First-principles data

[r2SCAN+rVV10] pyrite-type GeN2: incompressibility = 280 GPa [measured: bulk modulus = 284 GPa]
[r2SCAN+U] Hg2CdMnO6 (space group P-1): total magnetic moment per atom = 0.00 μB/atom
[r2SCAN with HSE06 band edges] B2AsP (space group P-4m2), O-on-As substitution, optimal growth conditions for forming the defect: formation energy with the Fermi level at midgap = 4.31 eV
[r²SCAN] BiAlRhO6 (space group P-31c): T_MF = 185 K, Θ_CW = 185 K, bandwidth of spin-wave excitations = 138 meV
[r2SCAN+rVV10] Ru(0001) on a NbN(110) substrate: W_sep = 4.29 J m-2, work of adhesion (lesser of the work of separation and twice the metal surface energy) = 4.29 J m-2, equilibrium contact angle = 71.1 °, equilibrium interfacial distance d_0 = 2.06 Å
[r²SCAN] Rh2Pd3Pt2 (space group C2/m): DOS(E_F) (with SOC) = 1.08 per eV per atom
[HSE06 + spin-orbit coupling] CrO2F2 (space group P21/c), electrons (remark: The electrons are so heavy that they may hop rather than move in bands, which the calculation assumes): thermoelectric power at 600 K and a carrier density of 1e+18 cm⁻³ = -838 uV/K, thermoelectric power at 600 K and a carrier density of 1e+19 cm⁻³ = -640 uV/K, thermoelectric power at 600 K and a carrier density of 1e+20 cm⁻³ = -441 uV/K, thermoelectric power at 600 K and a carrier density of 1e+21 cm⁻³ = -243 uV/K
[r2SCAN+rVV10] POF (space group Pna21): splitting of the top two valence bands = 0.00 eV
[r2SCAN+U] RbBe2MoF8 (space group R-3): density-of-states mass of conduction electrons = 27 m_0, electron effective density of states (Nc) at 300 K = 3.5e+21 cm^-3, CB1–CB2 separation within the CBM spin channel = 0.00 eV, separation between the spin-up and spin-down conduction band minima = 0.15 eV, hole eff. mass = 49 m_0, valence-band density-of-states effective mass = 13 m_0
[r2SCAN+rVV10] C8H20Ga2O2 (space group P-1): average volume per atom = 9.2 A^3/atom
[r²SCAN] La4PtO8 (space group Cmmm): calculated band gap E_g = 2.25 eV
[r²SCAN] Sr3Rh8B6 (space group Fmmm): elastic constant C11 = 328 GPa, elastic constant C12 = 99.7 GPa, elastic constant C13 = 98.3 GPa, elastic constant C22 = 268 GPa, elastic constant C23 = 115 GPa, elastic constant C33 = 352 GPa
[r2SCAN+D3(BJ)] ZrSn2PtSe8 (space group P2/m): CBM effective mass = 0.48 m_0
[r2SCAN + spin-orbit coupling] LaCrPoO6 (space group P-31c): m_orb(Cr) for M ∥ [120] = -0.032 μ_B
[HSE06 + spin-orbit coupling] AgIn(SeO4)2 (space group C2/m), holes (remark: The holes are so heavy that they may hop rather than move in bands, which the calculation assumes): thermoelectric power at 300 K and a carrier density of 1e+18 cm⁻³ = 753 uV/K, thermoelectric power at 300 K and a carrier density of 1e+19 cm⁻³ = 555 uV/K, thermoelectric power at 300 K and a carrier density of 1e+20 cm⁻³ = 356 uV/K, thermoelectric power at 300 K and a carrier density of 1e+21 cm⁻³ = 155 uV/K
[r²SCAN] Nb5Rh (space group Cmmm): reflectance at a wavelength of 450 nm = 64 %, reflectance at a wavelength of 550 nm = 67 %, reflectance at a wavelength of 633 nm = 69 %, reflectance at a wavelength of 650 nm = 69 %